Simulation summary

orthorhombic Au₂YLa₃ [No. 26] by r²SCAN -> spectral reflectance R(λ) at 450 nm 56 %, spectral reflectance R(λ) at 550 nm 62 %, spectral reflectance R(λ) at 633 nm 61 %, spectral reflectance R(λ) at 650 nm 62 %
rhombohedral Th₂H₂TeSe₂ [No. 166] by r2SCAN+rVV10 -> basal-plane hole effective mass 0.94 mₑ, mh* (∥ c) 2.1 mₑ
ZrTe5 [Cmcm] by r2SCAN+rVV10 (remark: without LO-TO splitting) -> maximum zone-center phonon frequency (no LO-TO splitting) 234 1/cm [experimental value: ZrTe5 (Cmcm): highest zone-centre phonon 235 cm⁻¹ (film, Raman)]
tetragonal NpK₃F₈ [No. 139] by r²SCAN -> magnetic moment 0.17 Bohr magnetons per atom
trigonal VInSbF₆ [No. 143] by r2SCAN+U+rVV10 and HSE06 (remark: signs depend on the cell's orientation) -> piezoelectric polarisation per unit strain, e11 0.50 C/m², piezoelectric polarisation per unit strain, e14 -0.16 C/m², piezoelectric polarisation per unit strain, e15 0.05 C/m², piezoelectric polarisation per unit strain, e22 0.36 C/m², piezoelectric polarisation per unit strain, e31 0.50 C/m², piezoelectric polarisation per unit strain, e33 0.53 C/m²
monoclinic CoGe [No. 12], temperature: 300 K by r²SCAN -> median free path of the heat carriers 22 nm, median speed of heat-carrying phonons 2.9 km s⁻¹, median τ of heat-carrying phonons 6.0 ps
monoclinic Pt₈Ni₂Cr [No. 12] by r²SCAN -> formation energy per atom -0.16 eV per atom
rhombohedral Al₂Ga₅As₄Sb₃ [No. 160], -1.5% isotropic strain within the (101̄0) plane by r2SCAN+D4 -> energy difference ΔE with respect to the unstrained lattice 4.933 meV atom⁻¹, avg. in-plane stress (+ = tension) -2.140 GPa